Tb$_6$Co$_2$Ga intermetallic [Immm, #71]
functional: DFT (r2SCAN)
Ga 4p electron count per atom (filled states): 2.5
normalized first moment of the occupied Ga 4p projected density of states about E$_F$: -1.65 eV

sanmartinite (zinc tungsten oxide)
functional: DFT (LDA)
atomic volume: 10.6 Å³/atom
experiment: volume = 11.03 Å³/atom (diffraction)

manganese nickel zinc carbide (Mn$_2$Ni$_4$Zn$_2$C) [I4/mmm, #139]
functional: DFT (r2SCAN)
average Bader charge of Mn: 0.71 e
average Bader charge of Ni: -0.14 e
average Bader charge of Zn: 0.18 e
average Bader charge of C: -1.23 e

cubic zirconium oxide sulfide(210) slab
functional: r²SCAN+rVV10
surface energy σ: 1.30 J/m^2

Mg4GaBi2 [P1]
functional: DFT (r2SCAN)
formation enthalpy: -0.14 eV/atom

Ca2Rh5B2Bi [P4/mbm]
functional: DFT (r2SCAN)
σ$_{abs}$/V for a small spherical nanoparticle in water at λ = 400–700 nm: 17 μm²/μm³
σ$_{abs}$/V for a small spherical nanoparticle in water at λ = 700–1350 nm: 5.8 μm²/μm³

potassium hexafluorotantalate(V) (KTaF$_6$) [Fm$\bar{3}$m, #225], in the unit cell of TlTaF$_6$
functional: DFT (r2SCAN)
static ε$_r$: 4.2

Hf$_6$Rh$_7$Al$_{16}$ intermetallic [Fm$\bar{3}$m, #225], (110) surface, outermost layer 2 Al, subsurface 2 Hf and, on the other side, outermost layer Hf$_2$Rh$_3$Al$_8$, subsurface 2 Al
functional: DFT (r2SCAN)
surface energy averaged over both terminations: 1.95 J/m^2
average isotropic surface stress (positive = tensile): 2.2 N/m

CaNiH3 [Pm-3m]
functional: DFT (r2SCAN)
bulk modulus: 101 GPa

MnAl$_5$ intermetallic [P$\bar{6}$2m, #189]
functional: DFT (r2SCAN)
Θ$_{CW}$: -2060 K

Nb$_2$W$_3$Mo$_3$ intermetallic [Immm, #71]
functional: DFT (r2SCAN)
unscreened plasma energy of the conduction electrons: 7.30 eV
lowest of the three principal unscreened plasma energies: 6.94 eV
energy of the lowest plasmon mode: 10.65 eV
−ε′/ε″ (633 nm): 0.11
solar absorptance α$_s$ (opaque): 35 %
visible transmittance T$_{vis}$ at a film thickness of 10 nm: 18 %

MgSi$_2$B$_{12}$ [Pnma, #62], Ge$_{Si}$ defect, Wyckoff position 4c at (0.42, 0.25, 0.1), growth conditions giving the defect its lowest formation energy
functional: r²SCAN with HSE06 band edges
defect formation energy at the valence band maximum (q = 0): 0.03 eV

NaFeGe$_2$O$_6$ pyroxene
functional: hybrid DFT (HSE06)
largest sphere-integrated Fe moment magnitude: 4.02 Bohr magnetons
largest sphere-integrated O moment magnitude: 0.11 Bohr magnetons
experiment: ordered moment = 4.09 μB (for Fe, at 2.5 K, by neutron diffraction)

W$_4$Al intermetallic [I4/m, #87]
functional: DFT (r2SCAN)
elastic shear modulus: 134 GPa
tensile modulus: 345 GPa

Ca$_2$Mg(PO$_4$)$_2$·2H$_2$O [P$\bar{1}$, #2]
functional: r²SCAN shifted to the HSE06 gap
n$_∞$: 1.63
ε$_∞$: 2.67
refractive index n (λ = 589 nm): 1.65
long-wavelength birefringence: 0.031
double refraction for 589 nm light: 0.032
Abbe number V$_d$: 81
experiment: refractive index = 1.632 (at 589 nm, least principal value, optical mineralogy)

Mg2PdBi2 [Ibam]
functional: DFT (r2SCAN)
electric field gradient V$_{zz}$ at Mg: -1.42 ×10²¹ V/m²
Mg-site field-gradient asymmetry parameter: 0.93
unsigned quadrupole coupling constant (QCC) of Mg: 6.83 MHz
Mg NQR frequency ν$_{NQR}$ (highest line): 1.83 MHz
electric field gradient V$_{zz}$ at Pd: -3.22 ×10²¹ V/m²
Pd-site field-gradient asymmetry parameter: 0.85